ilmenite-type MgTiO3: calculated and measured properties

Debye temperature: calculated: LDA 749.9 K; PBE 711.8 K; SevenNet-0 (machine-learned potential) 674.7 K; PBEsol 733.5 K; PET-OMAD-S (machine-learned potential) 722.4 K; r2SCAN 760.4 K; PET-MAD-S 1.6+D3(BJ) (machine-learned potential) 749.5 K; PET-MAD-S 1.6 (machine-learned potential) 739.8 K; r2SCAN+D3(BJ) 762.5 K; rigid-ion Morse (force field) 692.1 K; PET-OMat-S (machine-learned potential) 709.5 K | measured: 687 K (from elastic constants, from the density and sound velocities measured by Liebermann)
Lattice constant a: calculated: r2SCAN 5.054 Å; BLYP 5.128 Å; PBEsol 5.05 Å; HSE06+D3 5.004 Å; vdW-DF3-opt2 5.064 Å; HSE06 5.043 Å; r2SCAN+D4 5.043 Å; r2SCAN+rVV10 5.044 Å; optB86b-vdW 5.069 Å; revTPSS 5.074 Å; rev-vdW-DF2 5.072 Å; PBE 5.096 Å; PBE0 5.043 Å; LDA 5 Å | measured: 5.054 Å (geikielite, ilmenite type, 299 K, X-ray diffraction); 5.055 Å (diffraction); 5.052 Å (ilmenite, 298 K)
Volume: calculated: HSE06 10.18 Å³/atom; HSE06+D3 9.91 Å³/atom; PET-OMat (a learned potential that was trained on PBE), at its own relaxed structure and not DFT's 10.55 Å³/atom; SOGGA 10.16 Å³/atom; LDA 9.923 Å³/atom; PET-MAD-S 1.6+D3(BJ) (machine-learned potential) 10.1 Å³/atom; PET-OMat-S+D3(BJ) (machine-learned potential) 10.29 Å³/atom; PET-MAD (a learned potential that was trained on r2SCAN), at its own relaxed structure and not DFT's 10.22 Å³/atom; PBE 10.52 Å³/atom; PBEsol 10.2 Å³/atom; PBE0 10.18 Å³/atom; vdW-DF3-opt1 10.23 Å³/atom; vdW-DF3-opt2 10.29 Å³/atom; r2SCAN+rVV10 10.16 Å³/atom | measured: 10.25 Å³/atom (diffraction)
Lattice thermal conductivity at 300 K: calculated: Boltzmann equation in r2SCAN+U 12.2 W/(m K); PET-OMat-S (machine-learned potential) 8.909 W/(m K); Boltzmann equation in r2SCAN 12 W/(m K); Boltzmann equation in the hybrid HSE06 11.1 W/(m K); Boltzmann equation in the hybrid HSE06, by the Boltzmann equation in HSE06 11.14 W/(m K); Boltzmann equation in r2SCAN+rVV10 13 W/(m K); r2SCAN 12 W/(m K); PBEsol 11.11 W/(m K); PET-MAD-S 1.6 (machine-learned potential) 11.82 W/(m K) | measured: 7.53 W/(m K) (thermal conductivity, commercial dielectric ceramic grade); 6.7 W/(m K) (thermal conductivity, ceramic, 298 K, 1.7% porosity)
Thermal expansion at 300 K: calculated: r2SCAN, quasi-harmonic to first order 8.1 10⁻⁶/K; PET-OMAD-S (machine-learned potential) 8.667 10⁻⁶/K; PBEsol 8.052 10⁻⁶/K; r2SCAN 8.2 10⁻⁶/K; a learned potential, quasi-harmonic to first order, on a structure that the potential relaxed and DFT didn't 8 10⁻⁶/K | measured: 9.2 10⁻⁶/K (313 to 673 K, commercial dielectric ceramic grade)
Entropy at 300 K: calculated: r2SCAN 72.05 J/(K mol MgTiO3); PBEsol 75.1 J/(K mol MgTiO3); PET-OMAD-S (machine-learned potential) 76.45 J/(K mol MgTiO3) | measured: 74.52 J/(mol K) (standard entropy, 298 K)
Formation energy: calculated: SevenNet-0 (machine-learned potential) -2.999 eV/atom; optB88-vdW -3.265 eV/atom; LDA -3.311 eV/atom; r2SCAN0 -3.31 eV/atom; rVV10 -3.178 eV/atom; PBEsol -3.042 eV/atom; PBE0 -3.113 eV/atom; SOGGA -3.005 eV/atom; revTPSS -3.011 eV/atom; vdW-DF-cx -3.103 eV/atom; HSE06 -3.095 eV/atom; r2SCAN -3.244 eV/atom; MS0 -3.212 eV/atom; PBE -2.953 eV/atom | measured: -1572.6 kJ/mol, or -3.2598 eV/atom (formation enthalpy, trigonal, 298 K); -1572 kJ/mol, or -3.258 eV/atom (formation enthalpy, powder, 298 K, quoted from thermochemical tables)
Static dielectric constant: calculated: PBE 19.8; HSE06 18; SOGGA 18.63; r2SCAN+rVV10 17.6; r2SCAN 17.94; r2SCAN+D3 17.5; LDA 17.75; PBEsol 18.75; HSEsol 17.2; revPBE+D3 18.7; r2SCAN+D4 17.7; PBE0 18; PBE+D3 19; r2SCANh 17.4 | measured: 17 (ceramic, at 5 GHz)
Band gap: calculated: DD-RSH-CAM, on the r2SCAN structure 6.77 eV; PBEsol-1/2, on the r2SCAN structure 5.09 eV; PBEsol with its own U and V, on the r2SCAN structure 4.85 eV; r2SCAN 4.06 eV; HSE06+D3(BJ) 5.34 eV; LDA 3.56 eV; PBE0 6.01 eV; GW (G₀W₀@r2SCAN) 5.92 eV; HSE06 5.31 eV; PBE 3.58 eV; GW (G₀W₀@PBE) 5.62 eV; mBJ 4.56 eV; PBEsol 3.59 eV; GW (G₀W₀@PBEsol) 5.77 eV | measured: 3.7 eV (geikielite)
Heat capacity at 300 K: calculated: r2SCAN, quasi-harmonic to first order, at constant pressure, with the electrons' part, if any 92.5 J/(K mol MgTiO3); PET-OMAD-S (machine-learned potential) 93.7 J/(K mol MgTiO3); r2SCAN 91.45 J/(K mol MgTiO3); PBEsol 92.9 J/(K mol MgTiO3); a learned potential, quasi-harmonic to first order, at constant pressure, without any electrons' part, on a structure that the potential relaxed and DFT didn't 91.5 J/(K mol MgTiO3) | measured: 91.5 J/(mol K) (heat capacity, 298 K); 91.9 J/(mol K) (heat capacity, geikielite, 298.15 K); 91.88 J/(mol K) (heat capacity, 298 K); 91.19 J/(mol K) (heat capacity, 298 K)